r2SCAN meta-GGA gives Al3FeY (Pnma) an unscreened plasma frequency of 2.57 eV, a square root of the mean-square Fermi velocity of 3.49 ×10⁵ m/s, an interconnect figure of merit ρλ of 27.4 ×10⁻¹⁶ Ω m², a minimum plasma energy ħω_p of 1.76 eV, a largest principal plasma frequency of 3.53 eV and an electrical resistivity times electron mean free path (ρ·λ) for transport along the best axis of 15.1 ×10⁻¹⁶ Ω m². TASK gives HgBa2S5 (Pnma) (r2SCAN+rVV10 optimized structure) a theoretical VBM–CBM gap of 2.5 eV. r²SCAN+rVV10 gives CsTmZnSe3 (Cmcm) an elastic constant C44 of 12.0 GPa, an elastic constant C55 of 26.0 GPa and an elastic constant C66 of 17.8 GPa. r2SCAN meta-GGA gives AuNi4La (F-43m) a μ_0M of 0.20 T and a DOS spin polarization at E_F of -72 %. GGA-PBEsol predicts that GaNaSbH (P3m1) has a frequency of the lowest Γ-point optical mode (negative values denote imaginary frequencies) of 93.47 cm-1. r²SCAN+rVV10 predicts that PdTaY2S6 (Pnma) has an E_f of -1.6 eV atom⁻¹. r²SCAN+U+rVV10 gives Tl2VBr4Cl2 (C2/m) an E_hull of 39 meV atom⁻¹, a calculated density of 5.67 g/cc and an E_form (SOC) of -0.978 eV atom⁻¹. r2SCAN meta-GGA gives BeGeN2 (I-42d) a single-axis rms displacement u_rms (Be, 0 K) of 0.057 Å, a single-axis rms displacement u_rms (Ge, 0 K) of 0.032 Å and a single-axis rms displacement u_rms (N, 0 K) of 0.047 Å. r²SCAN+rVV10 predicts that HfInTe2 (P-3m1) has a magnitude of C_Q(Hf) of 665 MHz, a highest nuclear quadrupole resonance frequency of hafnium of 143 MHz, a V_zz(Te) of 7.92 ×10²¹ V/m² and an asymmetry parameter of the electric field gradient at Te of 0.00. r²SCAN+rVV10 gives Ga2AgSe4 (P-42m) a ρλ figure of merit along the worst transport axis of 102 ×10⁻¹⁶ Ω m². PET-MAD-S 1.6 (machine-learned potential) gives AlInAsBi (Pmm2) a frequency of the lowest Γ-point optical mode (negative values denote imaginary frequencies) of 50.53 cm-1. r²SCAN+rVV10 gives glassy Ge25Sb35Se40 (remark: a learned potential made the glass) a mass density (ρ) of 5.26 g/cc. r2SCAN meta-GGA predicts that SnCuPd2 (P4/mmm) has a volume-specific absorption cross-section σ_abs/V of a small sphere in H₂O (400–700 nm) of 21 μm²/μm³ and a volume-specific absorption cross-section σ_abs/V of a small sphere in H₂O (700–1350 nm) of 5.8 μm²/μm³. r2SCAN meta-GGA gives VNb3Ta4 (P4/mmm) a length of lattice vector a of 3.268 Å and a c of 13.09 Å. r2SCAN meta-GGA gives MnCoRhSi (F-43m) a largest atomic magnetic moment of 3.46 μ_B, a μ_0M of 1.20 T, a Fermi-level spin polarization magnitude of 96 % and a min(E_non-FM) − E_FM of 203 meV per magnetic atom. HSE06 hybrid DFT gives MoNb4Si (Cmmm) an electronic density of states near the Fermi level (within about 0.4 eV) of 0.505 states/eV per atom, a largest normal-mode wavenumber at the simulation cell's Brillouin-zone center of 330.4 cm-1 and an E_mix (ref. Nb5Si and Mo5Si, both Cmmm) of -17.40 meV atom⁻¹. r²SCAN with HSE06 band edges gives an Al-on-Ti substitution in baddeleyite titanium dioxide a trap level E_t − E_v (+/0) of 0.46 eV, a trap depth E_c − E_t (+/0) of 3.38 eV, a trap level E_t − E_v (0/-) of 0.53 eV and a trap depth E_c − E_t (0/-) of 3.31 eV. r²SCAN+rVV10 gives glassy Si0.77Y0.23O1.885 (remark: a learned potential made the glass) a vibrational specific heat (harmonic, T = 100 K) of 0.239 J/(g K), a vibrational specific heat (harmonic, T = 150 K) of 0.367 J/(g K), a vibrational specific heat (harmonic, T = 200 K) of 0.471 J/(g K), a vibrational specific heat (harmonic, T = 250 K) of 0.557 J/(g K), a vibrational specific heat (harmonic, T = 300 K) of 0.627 J/(g K) and a vibrational specific heat (harmonic, T = 400 K) of 0.733 J/(g K). r²SCAN+rVV10 predicts that hafnium tetrachloride (C2/c) has a CBM effective mass of 2.30 m_0. In experiments on CrSBr (Pmmn), the saturation moment per atom is 0.9167 μB (orthorhombic layered van der Waals, single crystal, in a saturating field, magnetization). r²SCAN + spin-orbit coupling gives chromium sulfide bromide (Pmmn) a spin part of the magnetisation of 0.52 T. r2SCAN meta-GGA gives M'-holmium tantalate an energy gain upon hole self-trapping of 0.50 eV and a hole polaron level depth (ε_pol − E_VBM) of 1.87 eV. PET-MAD-S 1.6 (machine-learned potential) gives VPd7 (I4/mmm) (+1% biaxial strain in the (110) plane) an average volume per atom of 15 Å3/atom. r2SCAN meta-GGA gives KLi3GeO4 (P-1) a bulk modulus K of 68 GPa. MACE-MPA-0 (machine-learned potential) predicts that NiFeNb (Pma2) has an E_f of -0.2 eV atom⁻¹.